LDA gives S4SeSr5 (space group C2/m) a calculated band gap of 2.14 eV.
HSE06 gives BaInP (barium indium phosphide) (space group Pnma) a calculated band gap of 0.00 eV.
HSE06 gives GePt2SnZr2 (space group R3m) a calculated band gap of 1.39 eV.
r2SCAN gives HfCoB4 (hafnium cobalt boride) (space group Cmmm) a calculated band gap of 0.00 eV.
r2SCAN predicts that Sc2SnO (scandium tin oxide) (space group P63/mmc) has a calculated band gap of 0.00 eV.
HSE06 gives ZnV2O4 (zinc vanadium oxide) (space group Cm) a calculated band gap of 2.77 eV.
HSE06 predicts that NaMo6Br13 (sodium molybdenum bromide) (space group P-1) has a calculated band gap of 3.09 eV.
r2SCAN gives Rb2LiRhF6 (rubidium lithium rhodium fluoride) (space group R-3m) a calculated band gap of 2.60 eV.
HSE06 gives Na3OS3V (space group Cmc21) a calculated band gap of 2.87 eV.
HSE06 gives Tl3Bi2InS6 (thallium bismuth indium sulfide) (space group C2/m) a calculated band gap of 1.44 eV.
SCAN gives Al3As5BIn (space group Cm) a calculated band gap of 0.95 eV.
HSE06 gives Ba4S3Se (space group P2/m) a calculated band gap of 2.69 eV.
r2SCAN predicts that Ni3Ir intermetallic (space group Pm-3m) has a calculated band gap of 0.00 eV.
HSE06 gives Be3SiO5 (space group P21) a calculated band gap of 8.29 eV.
HSE06 predicts that Co2PdNi3As3 (space group Amm2) has a calculated band gap of 0.00 eV.
HSE06 gives S4SiSn2 (space group P21/c) a calculated band gap of 2.51 eV. When S4SiSn2 (P21/c) is measured, the band gap is 2.0 eV (monoclinic).
HSE06 predicts that Cu2MoTe4 (space group I-42m) has a calculated band gap of 0.80 eV.
HSE06 predicts that In4BN2Sb3 (space group R3m) has a calculated band gap of 0.00 eV.
r2SCAN+U predicts that Li4Ni3Sn(PO4)4 (space group Pm) has a calculated band gap of 2.27 eV.
HSE06 predicts that Tl3Y2NpS6 (thallium yttrium neptunium sulfide) (space group C2/m) has a calculated band gap of 2.34 eV.
HSE06 gives TlTaS3 (thallium tantalum sulfide) (space group Pnma) (on the r2SCAN structure) a calculated band gap of 1.10 eV. When it is measured, the optical gap is 0.78 eV (at an unstated temperature).
PBEsol predicts that the AuC2SbTi4(11-20) surface (space group P-6m2) (7.8 Å film) has a calculated band gap of 0.00 eV.
HSE06 predicts that CaSc2Te4 (calcium scandium telluride) (space group I422) has a calculated band gap of 1.55 eV.
r2SCAN predicts that Cl2F4RuTl2 (space group P-1) has a calculated band gap of 0.50 eV.